Computed values

Calculations on electrons in La2Al4O9 (Pbam) with r2SCAN+SOC yield a peak τ-scaled power factor σS²/τ at 300 K of 7.0 ×10¹⁰ W/(m K² s), a peak τ-scaled power factor σS²/τ at 600 K of 8.2 ×10¹⁰ W/(m K² s) and a peak τ-scaled power factor σS²/τ at 900 K of 7.7 ×10¹⁰ W/(m K² s). As measured, KMgBO3 (P213) has a volume of 13.30 Å³/atom (295 K, diffraction). With LDA, we obtain for KMgBO3 (C2/c) an atomic volume of 11.0 Å3/atom. Measurements on Cu3Sn (phase not stated) find a resistivity of 8.93 μΩ cm (298 K). With GGA-PBEsol, we obtain for Cu3Sn (Pm-3m) a room-temperature resistivity of 5.6 micro-ohm cm. Calculations on Sc3N (R-3c) ((10-10) biaxial strain, ε = -1.5%) with GGA-PBEsol yield an atomic volume of 17.2 Å3/atom. With r²SCAN, we obtain for Zr8Rh3Cu (P4/mmm) a principal EFG component Vzz at the Cu site of -4.27 ×10²¹ V/m², an EFG asymmetry parameter η at the Cu site of 0.00, a magnitude of CQ(Cu) of 22.7 MHz and a highest Cu NQR frequency of 11.4 MHz. Calculations on bromine at the selenium position (BrSe) in disodium triselenide (Na2Se3) (Pnma) (4c site at fractional coordinates (0.02, 0.25, 0.65), growth optimized for forming this defect) with r2SCAN with HSE06 band edges (remark: further charges may be stable) yield a ΔHf (EF = E_VBM + Eg/2) of 0.90 eV. With r²SCAN, we obtain for Pd2B on AlN(10-10) an energy per unit interface area of 1.50 J m-2. Calculations on CuCd24Be7Se32 (P-43m) with r2SCAN+rVV10 yield a formation energy per atom of -0.71 eV/atom. With r2SCAN+U, we obtain for CuMn2V3(PO4)6 (P1) a ratio of bulk to shear moduli (K/G) of 2.82, a speed of sound (longitudinal) of 7.49 km/s, a shear-wave speed cs of 3.68 km/s, a vm of 4.13 km/s, a characteristic Debye temperature Θ of 536 K and a minimum lattice thermal conductivity κ_min of 1.6 W/m-K. With r²SCAN, we obtain for CeNbO4I (C2/m) a calculated band gap Eg of 0.00 eV. Calculations on electrons in BaTi4(PO4)6 (R-3) with r2SCAN+SOC (remark: The electrons are so heavy that they may hop rather than move in bands, which the calculation assumes) yield a thermopower at 300 K for a doping level of 1e+18 cm⁻³ of -776 μV K⁻¹, a thermopower at 300 K for a doping level of 1e+19 cm⁻³ of -578 μV K⁻¹, a thermopower at 300 K for a doping level of 1e+20 cm⁻³ of -379 μV K⁻¹ and a thermopower at 300 K for a doping level of 1e+21 cm⁻³ of -184 μV K⁻¹. Calculations on HoRuSi (Pnma) with r²SCAN yield a shear modulus G of 57.6 GPa, a modulus of elasticity in tension of 153 GPa, a Poisson's ratio ν of 0.32, a density ρ of 9.28 g cm⁻³, a bulk modulus of 143 GPa and an elastic anisotropy index Aᵁ of 0.65.